compound  symmetry  system  functional  remark  result  observed
K$_2$Fe$_5$Se$_5$  I4/m  -  DFT-r2SCAN  -  enthalpy of formation -0.66 eV per atom  -
ordered Zr$_{0.5}$Ti$_{0.5}$Te$_2$  P2/m  +2.4% biaxial strain parallel to (100)  r2SCAN-L  -  D(E) averaged from about 0.2 eV below to about 0.2 eV above E$_F$ 0.355 states/eV per atom  -
Mo$_2$S$_3$  P2$_1$/m  -  DFT-PBEsol  -  lattice parameter b 3.158 Å; unit cell dimension c 8.534 Å; interaxial angle β 102.62 °  -
ScSb(100)/PdAs$_2$(100)  -  -  r2SCAN+rVV10  -  separation work 1.28 J/m²; minimum interfacial distance 2.71 Å; work function difference (film minus the substrate) -0.895 eV  -
Fr$_2$NaCmCl$_6$  Fm$\bar{3}$m  -  r2SCAN+rVV10  -  E$_{hull}$ 0.0 meV per atom; density 4.89 g/cm3; M$_{tot}$ 7 μB per formula unit; formation energy with SOC -2.447 eV per atom  -
Hf2AsTe2  R-3m  -  r2SCAN+rVV10  -  volume per atom 25.8 Å^3/atom  -
PtAg2Au5  Pbam  -  DFT-r2SCAN  -  calculated band gap including spin-orbit coupling 0.00 eV  -
triclinic AgSeO4  P-1  -  r2SCAN shifted to the HSE06 gap  -  calculated energy difference ΔE (absorption onset minus band gap) 0.03 eV; threshold energy for direct absorption of 10 per micrometer 2.15 eV; direct optical absorption coefficient α at λ = 589 nm 0.00 per μm; maximum theoretical PV efficiency for a 0.5-micrometer-thick absorber (direct absorption only) 17.9 %  -
Cu$_2$As$_2$O$_7$  C2/m  -  DFT-r2SCAN  -  pressure coefficient of the band gap dE_g/dP -71.0 meV/GPa; calculated slope of E$_g$ versus the natural logarithm of volume 4.50 eV; calculated direct-gap volume deformation potential a$_V$ 4.63 eV; d ln M/d ln V 0.01; hydrostatic bulk modulus 63.3 GPa  -
ThIn3  Pm-3m  -  DFT-r2SCAN  metallic, and in good metals electrons carry most of the heat  Pugh's ratio B/G 2.04; longitudinal wave velocity 3.61 km s⁻¹; transverse elastic wave velocity v$_t$ 1.97 km s⁻¹; Debye sound velocity v$_D$ 2.19 km s⁻¹; Debye temperature θ$_D$ 219 K; κ$_{min}$ 0.47 W/m-K  -
CaPtIrO$_6$  P$\bar{3}$1c  -  DFT-r2SCAN  -  volume per atom 12.9 Å^3/atom  -
ordered In$_{0.875}$Al$_{0.125}$Sb  F$\bar{4}$3m  electrons as charge carriers  HSE06 + SOC  -  peak relaxation-time-normalized power factor at 600 K with S at least 100 μV K⁻¹ in absolute value 1.8 ×10¹⁰ W/(m K² s)  -
Sc4Zn  I4/mmm  -  DFT-r2SCAN  -  R(450 nm) 45 %; R(550 nm) 46 %; R(633 nm) 47 %; R(650 nm) 47 %  -
bixbyite In$_2$O$_3$  Ia$\bar{3}$  Vac$_\text{In}$ center  DFT-HSE06  v_In(+2) can rearrange into a lower defect; the host may rearrange around v_In(+2); the host may rearrange around v_In(+1)  (+2/+1) defect level above the top of the valence band 0.56 eV; (+2/+1) defect level below the bottom of the conduction band 2.04 eV  -
GeNb$_2$O$_6$  R3m  -  DFT-r2SCAN  -  nearest-neighbour Nb–O distance 1.82 Å; nearest-neighbour Ge–O distance 2.00 Å  -
PbVO$_3$Cl  Pnma  -  DFT-r2SCAN  -  calculated direct band gap 2.51 eV  band gap 2.25 eV (powder, diffuse reflectance)
(100)-oriented Ca$_2$MgPd$_2$ surface  Immm  thickness t = 8.6 Å  vdW-DF-cx  -  work function φ 2.51 eV  -
Rh$_2$CrIn  I4/mmm  -  DFT-r2SCAN  -  magnetic moment 0.00 Bohr magnetons per atom  -
(104)-oriented W$_2$SiB$_2$ surface  Pmmn  -  DFT-r2SCAN  -  work function φ 4.68 eV  -
Mo$_3$Co$_3$Al$_2$  R32  -  DFT (LDA)  -  calculated energy band gap 0.00 eV  -
Sr2AlNbO6  I4/m  -  DFT-r2SCAN  doubtful  lowest zone-centre optic mode frequency (negative when imaginary) 58.90 1/cm  -
Sc3AsTe3  P21/m  -  r2SCAN+rVV10  -  density of states at the Fermi level with spin-orbit coupling 0.11 per eV per atom  -
CaAl$_2$  R$\bar{3}$m  in the unit cell of CaSn$_2$  DFT-r2SCAN  -  D(E) averaged from about 0.2 eV below to about 0.2 eV above E$_F$ 0.939 states/eV per atom; average Fermi velocity 4.286 10⁵ m/s  -
Sc$_4$AuC$_2$  Cmcm  -  DFT-r2SCAN  -  magnetic moment 0.00 Bohr magnetons per atom  -
monoclinic ZrO$_2$  -  Mg$_\text{Zr}$–Sc$_\text{Zr}$ complex  DFT-HSE06  the host may rearrange around Mg_Zr–Sc_Zr(0)  acceptor ionization energy (0/-1) 1.21 eV; (0/-1) defect level below the bottom of the conduction band 4.00 eV  -
ZrNb5Ir2  P-4m2  -  DFT-r2SCAN  -  density 11.19 g/cm3; nearest-neighbor distance averaged over all atoms 2.659 Å; a 5.182 Å; unit cell dimension c 5.197 Å; mean distance between the zirconium site and the 14 closest atoms 3.018 Å  -
Zr$_{10}$FeSb$_5$  C2  -  PBEsol+DMFT  -  maximum dynamically screened moment of a d shell in the paramagnetic state 0.991 μB; max. instantaneous d moment 2.041 μB  -
amorphous As27Se73  -  -  r2SCAN+rVV10  a learned potential made the glass  electronic dielectric constant 7.89; static dielectric constant ε$_0$ 12.6  -
3C-SiC  -  C$_\text{Si}$–P$_\text{Si}$ complex  DFT-HSE06  -  E$_{bind}$ for (C$_\text{Si}$-P$_\text{Si}$)$^{+1}$ formed from C$_\text{Si}^{0}$ + P$_\text{Si}^{+1}$ (positive means attraction) 0.00 eV  -
Cu2AlBSe4  I-4  (100) surface, 5.4 Å film  HISS+SOC  doubtful: the cells may differ in a second way, such as a distortion that only some of them made, so their differences needn't come from the stated change  calculated smallest direct gap 2.380 eV  -
ZnSnSb2  P-4m2  -  r2SCAN+rVV10  -  nearest-neighbour Zn–Sb distance 2.63 Å; nearest-neighbour Sn–Sb distance 2.83 Å  -
ordered In$_{0.25}$Ga$_{0.75}$Se$_{0.75}$S$_{0.25}$  Pm  isolated sheet, 2-layer  PET-OMat-S+D3(BJ) (machine-learned potential)  -  cleavage energy E$_{cl}$ 0.30 J/m²  -